Formula; Space group; System; Functional; Remark; Result; experiment
Rb2Cu2TiS4; P42/mcm; -; HSE; -; volume 24 Å³ per atom; volume = 22.95 Å³/atom (153 K, diffraction)
trigonal CuPt2Zn3; P-3m1; -; r²SCAN; elastically unstable; ρ_calc 13.1 g/cm3; -
trigonal CrIrO6Pd; P-31c; -; r²SCAN; -; "dNN(Cr–O) 1.91 Å; dNN(Ir–O) 1.95 Å; dNN(Pd–O) 2.06 Å"; -
orthorhombic CaO6Ru2; Pnma; -; r2SCAN shifted to the HSE06 gap; -; "long-wavelength refractive index 3.21; electronic contribution to the dielectric constant 10.3; refractive index at 589 nm 4.08; long-wavelength birefringence 0.376; birefringence (λ = 589 nm) 0.696; direct absorption onset at α = 1 μm⁻¹ 1.48 eV"; -
YV0.25Ti0.75O3; Pnma; random-alloy phase; r2SCAN+U; -; "mixing enthalpy ΔH_mix -1.2 meV per atom; interaction parameter Ω -0.031 eV per shared site; total spin moment per atom 0.25 μB per atom; ρ_calc 5.33 g/cm3; volume in excess of the Vegard's law prediction 0.2 %"; -
MgCdHg2Se4; I-42m; -1.6% uniaxial strain along [100]; PBE0; -; lowest Γ-point phonon frequency excluding acoustic modes (imaginary reported as negative) 26.32 cm-1; -
monoclinic CaP5; P21/m; -; r²SCAN; -; "Bader partial charge averaged over Ca sites 1.47 e; Bader partial charge averaged over P sites -0.29 e"; -
cubic GaMnNiTi; F-43m; -; r²SCAN; -; theoretical VBM–CBM gap 0.0 eV; -
orthorhombic Ce3Tl5; Cmcm; -; r²SCAN; -; "shortest Tl–Tl bond length 3.13 Å; dNN(Ce–Tl) 3.22 Å"; -
monoclinic Al8Au3Ca3; C2/m; -; r²SCAN; -; "mean Ca Bader volume 13.5 Å³; mean Au Bader volume 35.4 Å³; mean Al Bader volume 15.7 Å³"; -
Cd3Mg3Se5Te; P3m1; -; TASK; -; theoretical VBM–CBM gap 2.4 eV; -
orthorhombic S3Sb2; -; on the r2SCAN+rVV10 structure; G₀W₀@r2SCAN; -; theoretical minimum direct band gap 2.07 eV; smallest direct gap = 1.72 eV (single crystal, optical absorption)
rhombohedral Co3Hf2Sn2; R3m; -; r²SCAN; -; net magnetization 0.0 μB per atom; -
orthorhombic CaHfO3; Pnma; -; HSE; -; "theoretical minimum direct band gap 6.17 eV; theoretical Eg^SOC 6.11 eV"; -
Cs2LiGaF6; P-3m1; -; r²SCAN; -; "band center of the strongest IR absorption 477 cm-1; integrated IR intensity (strongest peak) 703 km/mol; ΣI_IR 2013 km/mol; maximum polar-mode LO frequency ωLO 573 cm-1"; -
orthorhombic HfNbPd4; Pmmm; on the lattice of TaNbPd4; r²SCAN; -; "near-Fermi-level density of states (DOS, window half-width ≈ 0.2 eV) 0.593 states/eV per atom; Drude plasma energy ħω_p averaged over directions 5.294 eV; ρ0λ averaged over transport directions 9.745 10⁻¹⁶ Ω m²"; -
hexagonal Nb2SiV3; P63/mmc; -; r²SCAN; -; "orbital-resolved DOS at EF for Nb 4d (eV⁻¹ per Nb atom) 0.65; orbital-resolved DOS at EF for V 3d (eV⁻¹ per V atom) 0.93; orbital-resolved DOS at EF for Si 3p (eV⁻¹ per Si atom) 0.20"; -
cubic Br12K4Mn3Tl; Im-3m; -; r2SCAN+U+rVV10; -; net magnetization 0.0 μB per atom; -
monoclinic Cu2GeS3; -; -; r²SCAN; -; "electronic contribution to the dielectric constant 11.5; ionic dielectric constant 2.38; index of refraction (n) 3.39; birefringence 0.243; reflectivity below the band gap 0.297; electronic polarizability 20.4 Å³ per formula unit"; -
rhombohedral Br2CaHg; R-3m; -; GGA-PBEsol; without LO-TO splitting; highest phonon wavenumber at q = 0 (without LO–TO splitting) 234 cm-1; -
orthorhombic GeNi4P; Pnma; -; r²SCAN; -; "P 3p PDOS per atom integrated over occupied states 3.8; centroid of the occupied P 3p PDOS (EF = 0) -6.39 eV"; -
SrCa3Cu; P21/m; (10-1) surface, ending in Ca over Ca and Sr; r²SCAN; -; workfunction 2.7 eV; -
triclinic AlBi3Cu3In; P1; -; r2SCAN+rVV10; -; net magnetization 0.0 μB per atom; -
monoclinic CO3Zr8; C2/m; -; r²SCAN; 48% if the elements aren't told apart; fraction of the Wulff shape covered by the predominant {hkl} family 33.7 %; -
NaTa3N5; Cmcm; -; r²SCAN; -; "Ta 5d PDOS per atom integrated over occupied states 2.7; centroid of the occupied Ta 5d PDOS (EF = 0) -5.68 eV; N 2p PDOS per atom integrated over occupied states 4.2; centroid of the occupied N 2p PDOS (EF = 0) -5.05 eV"; -
orthorhombic AlCoGa; Pnma; -; r²SCAN; -; highest phonon energy ħω_max 48 meV; -
orthorhombic Al2N3Sc; Amm2; -; MACE-MPA-0 (machine-learned potential); -; volume 11 Å³ per atom; -
tetragonal ordered Zr0.5Hf0.5O2; I41/a; -; GGA-PBEsol; -; "elastic stiffness constant C44 32.85 GPa; ω_max(Γ) of the simulation cell 695.2 cm-1; ν (Hill average) 0.327"; -
rhombohedral Cl18K2LaNb6; R-3; -; r²SCAN; -; m(Nb) 0.10 Bohr magnetons; -
Ca2PbO4; Pbam; -; r2SCAN, of the electrons alone, at long wavelengths; -; "birefringence 0.100; index of refraction (n) 2.066"; -
hexagonal BaMg3Rh2; P6/mmm; -; GGA-PBEsol; -; "elastic stiffness constant C33 103.2 GPa; elastic stiffness constant C44 41.55 GPa; ν (Hill average) 0.318; longitudinal wave velocity of the polycrystalline aggregate 4.242 km/s; speed of sound (shear waves, polycrystal) 2.190 km/s; ΘD (elastic) 262.4 K"; -
rhombohedral Br12Cs4MnSb2; R-3m; -; r2SCAN+U+rVV10; -; size of the spin moment per manganese atom with spin-orbit interaction included 4.51 Bohr magnetons; -